Computed values

| crystal | space group | system | theory | remark | result | experimental value |
|---|---|---|---|---|---|---|
| (0001)-oriented hexagonal GaPrZn surface | P6₃/mmc, #194 | - | r2SCAN | - | surface energy σ 1.24 J/m2 | - |
| monoclinic C₁₄H₈S₂ | P2₁/c, #14 | - | r2SCAN+rVV10 | - | calculated energy gap 2.78 eV | optical gap 3.25 eV (powder, absorption edge in diffuse reflectance) |
| tetragonal In₃MgSr | I4̄m2, #119 | V(Mg)⁰ center, magnesium chemical potential at its upper limit | r2SCAN | - | defect formation energy 0.75 eV | - |
| tetragonal MnMoTiV | P4mm, #99 | - | r2SCAN | - | 3d orbital population per Mn atom (occupied states) 5.7; manganese 3d band centre (filled states only, Fermi level at zero) -2.35 eV | - |
| alpha-cristobalite gallium phosphate | - | - | r2SCAN | signs depend on the cell's orientation | piezoelectric matrix element d14 (strain-charge form) -7.1 pC/N; piezoelectric matrix element d25 (strain-charge form) -7.3 pC/N; piezoelectric matrix element d36 (strain-charge form) -3.2 pC/N | - |
| orthorhombic Li₃N₄Ni₄Sr₃ | Immm, #71 | - | PBEsol+DMFT at 600 K, paramagnetic | - | DMFT quasiparticle mass enhancement m*/m_b 1.46; γ_DMFT per f.u. 22.5 mJ/(mol K²); equal-time local moment from DMFT 0.995 Bohr magnetons; local magnetic moment at long times in dynamical mean-field theory 0.16 Bohr magnetons; charge gap of the paramagnetic DMFT solution 0.0 eV | - |
| MnCu2Ga | F-43m | - | r2SCAN-L | - | ΔH_f -0.07 eV/atom | - |
| Pnma LaYO3(001) on P42/nmc HfO2(100) | - | - | r2SCAN+rVV10 with HSE06 band edges | - | hole barrier from the film into the substrate -0.0530 eV; electron barrier from the substrate into the film -0.00160 eV | - |